First-principles data

intermetallic Li₂AuBi in P-3m1 / r²SCAN / G 12 GPa / tensile modulus 32 GPa
BaSrP2Se6 in P21 / r2SCAN+rVV10 / crystal density 4.55 g/cm^3 / decomposition energy (negative if stable) 3 meV per atom / atomization energy per atom 3.92 eV/atom
Si2GeC in P63mc, +4.5% biaxial strain in the (0001) plane, other dimensions held / GGA-PBE / N(E_F) 0.170 states/eV per atom / ΔE vs. the undeformed cell 39.08 meV per atom / average in-plane stress (σ_xx + σ_yy)/2 (tensile > 0) 8.574 GPa
sodium gallium oxide NaGaO₂ in R-3m / r²SCAN / formation energy from the elements -2.0 eV/atom
vanadium oxide V₂O₅ in Fdd2 / r2SCAN+U / crystal density 2.38 g/cm^3; vs measured: V2O5 (Pmmn): density = 3370 kg/m³ (298 K)
SiI₂ClF₅ in Cm / r2SCAN+D4 / average volume per atom 24 Å3/atom
Lu₃K₄SbSe₈ in R-3m / r2SCAN+rVV10 / crystal density 5.37 g/cm^3 / atomization energy per atom 4.31 eV/atom
GaAs grown at 800 °C (anion share 0.15) with Zn at a doping level of 10^18.06 cm⁻³ / r2SCAN / log10 of the hole concentration in cm⁻³ 18.00 / log₁₀ solid solubility (cm⁻³) 20.10 / supersaturation of the dopant -0.868 eV
KClO3 in R3m / GGA-PBE / crystal density 2.22 g/cm^3 / decomposition energy (negative if stable) 78 meV per atom / atomization energy per atom 3.06 eV/atom; vs measured: KClO3 (P21/m): density = 2.32 g/cm³ (298 K)
intermetallic AuAg in P4/mmm / LDA / density of electronic states g(E) within roughly 0.2 eV on either side of the Fermi level 0.229 states/eV per atom / Fermi-surface average of v_F 12.02 10⁵ m/s
Tl4In3GaSe8 in P-42m / r²SCAN / formation energy from the elements -0.7 eV/atom
Si2N2O in Cmc21 / LDA / cell parameter a 8.887 angstrom / b-axis lattice constant 5.495 angstrom / lattice constant c 4.844 angstrom; vs measured: a = 8.891, b = 5.478, c = 4.83 Å (diffraction, on the paper's own axes)
praseodymium indium oxide Pr₃InO in Pm-3m / GGA-PBE (remark: 4f levels left out) / computed energy band gap 0.0 eV
SrRh2 in Fd-3m / GGA-PBEsol / density of electronic states g(E) within roughly 0.2 eV on either side of the Fermi level 1.130 states/eV per atom / direction-averaged Drude plasma frequency 4.199 eV / direction-averaged ρλ 9.539 10⁻¹⁶ Ω m²
intermetallic Hf₂ZnSn₂ in Immm / r²SCAN / net magnetization 0.0 μB/atom
BaGe3 in P63/mmc, compare: mixture / PBEsol against the same mixture / E(compound) − E(competing-phase mixture) in PBEsol -10 meV per atom
PdF2-type CoF₂ / r2SCAN+U fit to orders, Monte Carlo / Néel temperature from energy mapping 10 K; vs measured: CoF2 (P42/mnm): Néel temperature = 37.7 K (specific heat anomaly)
HoHfTa3C5 in R3m / GGA-PBE / crystal density 12.92 g/cm^3 / decomposition energy (negative if stable) -21 meV per atom / Fermi-level density of states 0.22 per eV per atom
gold indium germanide Au₄InGe in P-6m2 / GGA-PBE / crystal density 14.02 g/cm^3 / mean nearest-neighbour distance 2.809 angstrom / cell parameter a 4.816 angstrom / lattice constant c 5.752 angstrom / first-shell ⟨d⟩ at the Au site 3.048 angstrom
CaB₂O₄ in P2₁, non-spin-polarized / r2SCAN+U / formation energy from the elements -3.0 eV/atom; vs measured: CaB2O4 (Pbcn): formation enthalpy = -2022.1 kJ/mol (298 K)
Lu3In3SnTe7 in R3 / r2SCAN+rVV10 (remark: without LO-TO splitting) / highest optical phonon frequency at Γ 137 cm^-1
calcium vanadium oxide Ca₂VO₄ in I4/mmm, double counting: following, kelvin: 600 / PBEsol+DMFT at 600 K / percentage of magnetic-ion-derived states at the poorer edge of the DMFT gap E_g, reported as 0 if E_g is zero or set by a wide band 0.0 %
Sr2TiMoO6 in Fm-3m, double counting: following, kelvin: 600 / PBEsol+DMFT at 600 K / percentage of magnetic-ion-derived states at the poorer edge of the DMFT gap E_g, reported as 0 if E_g is zero or set by a wide band 0.0 %
aluminum selenide Al₂Se₃ in Cc / GGA-PBE / net magnetization 0.0 μB/atom